Formula  Symmetry  System  Theory  Remark  Result  experiment
Ag₇Al₃  Amm2  (100) surface plane  DFT-r2SCAN  -  surface energy 1.00 J m-2  -
Ti3CoRh2  P4/mmm  -  DFT-r2SCAN  -  largest on-site spin moment (sphere-integrated) 1.59 Bohr magnetons  -
LaRhAl4Si2  P4/mmm  -  PET-MAD-S 1.6 (machine-learned potential)  without LO-TO splitting  highest optical phonon frequency at Γ 463 1/cm  -
largely disordered AlSc/a-ZrO₂, interfacial oxygen 7 nm⁻²  -  -  r2SCAN with HSE06 band edges  a learned potential made the glass; doubtful  p-SBH 4.465 eV  -
ScCu₄In  F4̄3m  holes  HSE06+SOC  -  thermoelectric power at 600 K and a carrier density of 1e+18 cm⁻³ 29 μV/K; thermoelectric power at 600 K and a carrier density of 1e+19 cm⁻³ 30 μV/K; thermoelectric power at 600 K and a carrier density of 1e+20 cm⁻³ 46 μV/K; thermoelectric power at 600 K and a carrier density of 1e+21 cm⁻³ 98 μV/K  -
lanthanum cobaltite  Pnma  (001) surface plane, t_film = 8.1 Å  DFT-HSE06  doubtful  theoretical Eg 1.26 eV  bulk LaCoO3 (R-3c): band gap = 0.3 eV (at an unstated temperature, by optical conductivity)
RbNpN₂  C2/m  -  DFT-r2SCAN  -  electron effective mass along a direction 5° from [101] 1.1 m₀; electron effective mass along a direction 3° from [101̄] 2.2 m₀; me*[010] 2.7 m₀  -
LuFe2CrO6  P1  -  r2SCAN+U  -  theoretical lowest direct bandgap 0.58 eV  -
amorphous Si₁₇.₅Ba₁₁.₇B₇La₂.₇O₆₁.₂  -  -  r2SCAN+rVV10  a learned potential made the glass  specific heat capacity in the harmonic approximation at 100 K 0.221 kJ/(kg K); specific heat capacity in the harmonic approximation at 150 K 0.305 kJ/(kg K); specific heat capacity in the harmonic approximation at 200 K 0.371 kJ/(kg K); specific heat capacity in the harmonic approximation at 250 K 0.425 kJ/(kg K); specific heat capacity in the harmonic approximation at 300 K 0.469 kJ/(kg K); specific heat capacity in the harmonic approximation at 400 K 0.536 kJ/(kg K)  -
Zr₂GaN  R3̄m  -  DFT-r2SCAN  -  lowest zone-center optical phonon frequency (negative if imaginary) 123.4 1/cm  -
InCuSe₂  R3̄m  -  DFT-r2SCAN  -  lowest zone-center optical phonon frequency (negative if imaginary) 63.33 1/cm  -
SrHfAs₂  R3m  -  r2SCAN+rVV10  -  imaginary part of the interband dielectric function at 0.5 eV 1.6; imaginary part of the interband dielectric function at 0.75 eV 5.1; imaginary part of the interband dielectric function at 1 eV 7.0; imaginary part of the interband dielectric function at 1.25 eV 17; imaginary part of the interband dielectric function at 1.5 eV 20; imaginary part of the interband dielectric function at 2 eV 12  -
ordered zinc-blende SiGe  -  vanadium hopping between interstitial positions, q = 0, unpaired electrons: 1  RPA+ on HSE06's orbitals  If the spin changes on the way, to 5 unpaired electrons, the barrier in r2SCAN could be as low as 0.89 eV; If the spin changes on the way, to 5 unpaired electrons, the barrier in HSE06 could be as low as 0.68 eV; If the spin changes on the way, to 3 unpaired electrons, the barrier in r2SCAN could be as low as 1.07 eV; If the spin changes on the way, to 3 unpaired electrons, the barrier in HSE06 could be as low as 0.86 eV  3D migration barrier 1.58 eV  -
In2Se3-tet on GaS  -  -  r2SCAN+rVV10  -  adhesion energy 11.9 meV/Å²; interface spacing 3.54 Å; potential step due to the interface dipole 0.0276 eV  -
Sc₄TaN₅  P6₃/mmc  -  r2SCAN, intrinsic part, bands filled at 300 K  -  spin Hall conductivity (r2SCAN) -4 ħ/e S/cm; SHC for spin along the spin-current direction (r2SCAN) 9 ħ/e S/cm  -
MgHg₂Cd₂Se₅  I4̄m2  holes  r2SCAN+SOC  The undoped crystal's own electrons and holes change the coefficient by 10 μV/K or more up to 10¹⁸ per cm³ at 600 K and up to 10¹⁹ at 900 K, and the second set's often at heavier doping and lower temperature too. Those values, of which some even have their sign reversed, hang on the gap, and on giving electrons and holes the same relaxation time. r2SCAN usually makes a gap too narrow. HSE06 gives these bands a gap of 0.87 eV  thermoelectric power at 900 K and a carrier density of 1e+18 cm⁻³ -168 μV/K; thermoelectric power at 900 K and a carrier density of 1e+19 cm⁻³ 326 μV/K; thermoelectric power at 900 K and a carrier density of 1e+20 cm⁻³ 285 μV/K; thermoelectric power at 900 K and a carrier density of 1e+21 cm⁻³ 118 μV/K  -